First-principles data

r2SCAN+rVV10 predicts that C11H10Cl2CuIN2S2 (space group P-1, No. 2) has a shear modulus of 4.5 GPa, a Young's modulus of 12.0 GPa, a Poisson ratio of 0.33, a density of 2.09 g/cm³, a hydrostatic bulk modulus of 11.2 GPa and a universal anisotropy index of 5.4.
r2SCAN meta-GGA gives Rh2CaB2 (space group I4/mmm, No. 139) a mean interband ε2 from 800 to 2500 nm of 33.
r2SCAN meta-GGA predicts that SnMgLa (space group P6_3/mmc, No. 194) has a states at the Fermi level per eV per atom of its element (La 5d) of 1.26, a states at the Fermi level per eV per atom of its element (La 4f) of 0.12, a states at the Fermi level per eV per atom of its element (Sn 5s) of 0.008 and a states at the Fermi level per eV per atom of its element (Sn 5p) of 0.14.
r2SCAN meta-GGA gives In4CuNa (space group Cmcm, No. 63) a shear modulus of 25 GPa and a Young's modulus of 63 GPa.
r2SCAN+rVV10 gives PtTa2Se4S2 (space group C2/m, No. 12) a quadrupole coupling size (S) of 3.06 MHz and a highest NQR line (S) of 1.67 MHz.
r2SCAN+U predicts that NpMg3Cs2F12 (space group R-3m, No. 166) has an energy above hull of 29 meV/atom and a density of 4.51 g/cm³.
GFN1-xTB (tight binding) predicts that W3TaSe8 (space group Pmm2, No. 25) ((010) biaxial strain, ε = +0.8%) has a calculated band gap of 0.00 eV.
HSE06 hybrid DFT gives a neutral Ge-on-Zn antisite in ZnRh2Ge (space group Fm-3m, No. 225) (pure-element reservoirs, 32-atom supercell) (remark: doubtful: it includes the strain energy of another functional's geometry) a formation energy of 1.13 eV.
r2SCAN meta-GGA gives Pd2CaAs2 (space group P4/mmm, No. 123) a resistivity times mean free path along worst axis of 18.5 ×10⁻¹⁶ Ω m².
HSE06 hybrid DFT predicts that substitutional Mg on the Ga site in AlGa3P4 (space group P-43m, No. 215) has a transition level above valence band (0/-1) of 0.08 eV and a transition level below conduction band (0/-1) of 2.22 eV.
r2SCAN+rVV10 predicts that WO8P2 (space group C2/m, No. 12) has an exfoliation energy of 17.7 meV/Å², an exfoliation energy of 29 meV/atom, a layer ionisation energy of 8.50 eV and a layer electron affinity of 5.90 eV.
r2SCAN shifted to the HSE06 gap gives NaKCs2H4 (space group P2/m, No. 10) a refractive index at long wavelengths of 1.69, an electronic permittivity of 2.86, a refractive index at 589 nm of 1.75, a birefringence at long wavelengths of 0.009, a birefringence at 589 nm of 0.010 and a Abbe number of 14.
r2SCAN+rVV10 gives C7H2ClF3O2 (space group P2_1/c, No. 14) a hole mass (at 6° from a) of 1.1 m_e, a hole mass (at 6° from the normal to the ab plane) of 4.2 m_e and a hole mass (along b) of 42 m_e.
DFT (PBEsol) predicts that Fe5Mn (space group Amm2, No. 38) has a lattice constant a of 3.853 Å, a lattice constant b of 2.434 Å, a lattice constant c of 12.65 Å, a density of 9.352 g/cm³ and a mean distance to the nearest neighbour of 2.382 Å.
r2SCAN+rVV10 predicts that Cu(NH3)Cl (space group I213) has a gap slope with pressure of 38.5 meV/GPa, a calculated gap slope with log volume of -0.95 eV, a calculated least direct gap slope with log volume of -2.22 eV and a hydrostatic bulk modulus of 24.6 GPa.
r2SCAN meta-GGA gives Heusler InCu2Ho a shear modulus of 46 GPa and a Young's modulus of 119 GPa.
r2SCAN+U predicts that MnKCl3 (space group Pnma, No. 62) has a hole mass (along b) of 7.3 m_e and a hole mass (along a) of 8.5 m_e.
r2SCAN meta-GGA predicts that Al3GaPd2Sc2 (space group Cm, No. 8) has a width of hyperbolic range of 0.00 eV and a mean interband ε2 from 800 to 2500 nm of 31.
r2SCAN meta-GGA gives Al9Au2Y3 (space group Immm, No. 71) a unscreened plasma energy of free electrons of 3.27 eV, a least unscreened plasma energy over polarisations of 2.32 eV, a lowest plasmon of 14.75 eV, a sunlight absorbed by an opaque piece of 40 %, a daylight through a 10 nm film of 15 % and a width of hyperbolic range of 0.00 eV.
vdW-DF-cx predicts that a film, in (100) orientation, of Pt5Ti (approximately 10 Å thick) has a density of states within about 0.2 eV of the Fermi level of 0.790 states/eV per atom.
r2SCAN meta-GGA predicts that Sn4Au2La3 (space group C2/m, No. 12) has a resistivity times mean free path along worst axis of 34.3 ×10⁻¹⁶ Ω m².
PBEsol+DMFT gives SnNi8 (space group I4/mmm, No. 139) ((001) biaxial strain, ε = +1.5%) a largest lasting moment of a d shell in the paramagnet of 0.254 μB, a largest instantaneous moment of a d shell of 1.028 μB and a mass enhancement of the quasiparticles of 2.036.
DFT (PBE) gives β-KBH4 a volume of 12.5 Å³ per atom. As measured, it has a volume of 12.01 Å³/atom (diffraction).
r2SCAN meta-GGA predicts that PbCrOsO6 (space group P312) has a nearest neighbours (Os–O) of 1.90 Å, a nearest neighbours (Cr–O) of 1.93 Å and a nearest neighbours (Pb–O) of 2.51 Å.
r2SCAN shifted to the HSE06 gap gives TaAcPbO6 (space group P-31c, No. 163) a refractive index at 589 nm (across c) of 2.19 and a refractive index at 589 nm (along c) of 2.02.
DFT (PBEsol) gives ZnPt2Fe (space group P4/mmm, No. 123) ((001) biaxial strain, ε = +1.2%) (remark: doubtful) a magnetocrystalline anisotropy (positive for an easy axis) of -0.032 meV/atom and a magnetocrystalline anisotropy per volume (positive for an easy axis) of -0.369 MJ/m³.
r2SCAN meta-GGA gives Sn2ScRbF8 (space group P-1, No. 2) an electron mass (at 6° from the normal to the ab plane) of 0.39 m_e, an electron mass (at 13° from [110]) of 1.6 m_e and an electron mass (at 17° from [1−10]) of 1.8 m_e.
r2SCAN meta-GGA predicts that Pt3MgSr2Ge4 (space group P-4m2, No. 115) has an absorption of a small sphere in water (400 to 700 nm) of 30 μm²/μm³ and an absorption of a small sphere in water (700 to 1350 nm) of 6.7 μm²/μm³.
r2SCAN meta-GGA gives CaMn4Se8 (space group R-3m) a states at the Fermi level per eV per atom of its element (Ca 3d) of 0.22, a states at the Fermi level per eV per atom of its element (Mn 3d) of 0.50 and a states at the Fermi level per eV per atom of its element (Se 4p) of 0.51.
r2SCAN+U predicts that Ti4CaO8 (space group P-1, No. 2) has a largest spin moment within a sphere of 0.65 μB and a best other order less best altermagnet of -8.4 meV per magnetic atom.
r2SCAN+rVV10 gives CuYFrS3 (space group Cmcm, No. 63) a sizes of spin moments (with spin-orbit coupling, Cu) of 0.38 μB and a sizes of spin moments (with spin-orbit coupling, S) of 0.12 μB.
r2SCAN meta-GGA predicts that VNiSe2 (space group P2_1/m, No. 11) has a mean Bader charge (Ni) of 0.31 e, a mean Bader charge (V) of 1.33 e and a mean Bader charge (Se) of -0.82 e.